crystal & symmetry & system & method & remark & result & measured \\
\hline
TiCeKO4 & P4/nmm & - & r2SCAN+U shifted to the HSE06 gap & - & n(0) 2.00; electronic contribution to the dielectric constant 3.98; RI at 589 nm 2.06; long-wavelength Δn 0.069; Δn at 589 nm 0.070; direct absorption onset at α = 1 μm⁻¹ 2.32 eV & - \\
AlGa5P4As2 & P3m1 & - & HSE06 hybrid DFT & - & theoretical bandgap 1.1 eV & - \\
PdHgNa2F6 & P1 & - & r2SCAN shifted to the HSE06 gap & - & n(0) 1.60; electronic contribution to the dielectric constant 2.55; RI at 589 nm 1.62; long-wavelength Δn 0.088; Δn at 589 nm 0.093; reciprocal dispersive power 34 & - \\
zircon-type ScAsO4 & I41/amd & Sc vacancy & r2SCAN with HSE06 band edges & further charges may be stable & zero-phonon transition energy for electron capture by the q = -2 defect 3.99 eV; reorganization energy for electron capture by the q = -2 defect 1.17 eV; mean phonon energy Eph for capture of an electron by the -2 charge state 64 meV; lower limit on the Huang–Rhys factor for electron capture by a center of charge -2 18.5; classical electron capture barrier for charge state -2 1.69 eV; peak emission energy Eem for electron capture at charge -2 (if radiative) 2.82 eV & - \\
Cu3Pt3Hf2 & Pmmm & - & DFT-LDA & - & theoretical bandgap 0.0 eV & - \\
C30H24N4 & P-1 & - & r2SCAN+rVV10 & - & ⟨V_Bader⟩(C) 10.8 Å3; ⟨V_Bader⟩(H) 6.6 Å3; ⟨V_Bader⟩(N) 14.4 Å3 & - \\
Ni12Nb2P7 & P-6 & - & r2SCAN meta-GGA & - & bulk modulus 219 GPa & - \\
SnFeNb6 & Pm-3 & - & r2SCAN meta-GGA & - & shear modulus 75.8 GPa; modulus of elasticity in tension 198 GPa; Poisson's ratio ν 0.31; ρ 8.60 g/cm3; bulk modulus B 171 GPa; universal anisotropy index A^U 0.35 & - \\
CrSr2O4 & P21/m & - & r2SCAN+U & - & energy above the convex hull 86 meV/atom; ρ 4.56 g/cm3 & - \\
thortveitite (Sc2Si2O7) & C2/m & - & GGA-PBEsol & - & min. optical phonon freq. at Γ (imag. as negative) 140.3 cm^-1; average lattice thermal conductivity at room temperature 9.037 W/(m·K); direction-averaged lattice contribution to the thermal conductivity at room temperature with every element isotopically pure 9.049 W/(m·K) & thermal conductivity 9.3 W/(m K) (polycrystal, 295 K, steady-state thermoreflectance) \\
RhCrV2 & P4/mmm & - & r2SCAN meta-GGA & - & Im ε_inter at ħω = 0.5 eV 106; Im ε_inter at ħω = 0.75 eV 51; Im ε_inter at ħω = 1 eV 36; Im ε_inter at ħω = 1.25 eV 34; Im ε_inter at ħω = 1.5 eV 35; Im ε_inter at ħω = 2 eV 30 & - \\
Mg2Sc2Y & Cmcm & - & r2SCAN meta-GGA & - & bulk modulus 48 GPa & - \\
Ca2GdRuO6 & Pc & - & HSE06 hybrid DFT & - & theoretical bandgap 2.7 eV & - \\
TiMo2 & Fmmm & - & r2SCAN meta-GGA & - & Fermi-level density of states 0.96 per eV per atom & - \\
Au5Nb & Cmmm & -0.8% uniaxial strain along [001] & GGA-PBEsol & - & min. optical phonon freq. at Γ (imag. as negative) 59.64 cm^-1 & - \\
W2ZrO8 & P213 & on the r2SCAN structure & r2SCAN0 & - & theoretical bandgap 6.3 eV & band gap 4.0 eV (powder) \\
C16H11Cl3O5 & P-1 & - & r2SCAN+rVV10 & - & energy above the convex hull 233 meV/atom; E_coh per atom 5.11 eV atom⁻¹; ρ 1.73 g/cm3 & - \\
CuNd3SiS7 & P63 & - & r2SCAN meta-GGA & - & highest longitudinal piezoelectric constant e 0.69 C/m2; effective d33 along the optimum direction 11.7 pC/N; largest piezoelectric shear constant d 14.9 pC/N; magnitude of dh 0.0 pC/N; longitudinal piezoelectric g constant maximised over direction 78.4 mV m/N; max. coupling kt² 3.1 % & - \\
a-Ca0.9Mg0.1O/Ga2AsSb insulator-semiconductor interface & - & - & r2SCAN with hybrid band edges & a learned potential made the glass; this method failed its lab check & conduction-band offset ΔEc (Ca0.9Mg0.1O minus Ga2AsSb) 1.734 eV; valence-band offset ΔEv (barrier for holes from Ga2AsSb into Ca0.9Mg0.1O) 2.673 eV & - \\
Bi2NiLa & P4/nmm & - & r2SCAN+rVV10 & - & Drude plasma energy ħΩ_p 3.96 eV; rms Fermi velocity ⟨v_F²⟩^(1/2) 4.88 ×10⁵ m/s; resistivity–mean free path product (ρλ) 17.8 ×10⁻¹⁶ Ω m²; minimum plasma energy ħω_p 2.18 eV; maximum plasma frequency 4.60 eV; ρλ product along the best axis 13.7 ×10⁻¹⁶ Ω m² & - \\
Cu4In2Sn & Cmcm & - & r2SCAN meta-GGA & - & enthalpy of formation 0.0 eV atom⁻¹ & - \\
HgAcO6I & P312 & +3% biaxial strain in the (0001) plane & r2SCAN meta-GGA & - & min. optical phonon freq. at Γ (imag. as negative) 29.18 cm^-1; direction-averaged optical dielectric constant 3.951; long-wavelength index of refraction (isotropic average) 1.988 & - \\
WNbCa2O6 & P21/c & - & r2SCAN+U & - & high-frequency edge of the phonon DOS 752 cm^-1; ⟨ωph⟩ 331 cm^-1; Debye temperature from the first moment of the phonon density of states 635 K; largest gap in the phonon spectrum 62 cm^-1; vibrational energy at 0 K 61.6 meV/atom; specific heat at constant volume at 298 K 0.437 J/(g K) & - \\
BaNd2BeO5 & P21/c & - & r2SCAN meta-GGA & - & electron DOS mass mde 1.3 m_0; 300 K effective density of conduction-band states NC 3.6e+19 cm^-3; gap to the next-higher conduction band 0.21 eV; mh 2.4 m_0; hole DOS effective mass 2.5 m_0; Nv at room temperature 9.7e+19 cm^-3 & - \\